Ca3Al2Si2 (Immm) was studied in MACE-MPA-0 (machine-learned potential), where its mean atomic volume equals 24.4 Å^3/atom. In experiments on it, the volume is 23.85 Å³/atom (diffraction). trigonal ZrBrCl (P-3m1) was studied in r2SCAN+rVV10, where its mean atomic volume equals 23.1 Å^3/atom. Within r2SCAN, rutile RuO2 (ε_biax = +2% in the (001) plane) is found to have a mean atomic volume of 10.7 Å^3/atom. In experiments on unstrained RuO2 (P42/mnm), the volume is 10.46 Å³/atom (diffraction). B1 ZrC (under 6 GPa pressure) was studied in LDA, where its mean atomic volume equals 12.3 Å^3/atom. When ZrC (Fm-3m) at ambient pressure is measured, the volume is 12.98 Å³/atom (298 K, diffraction).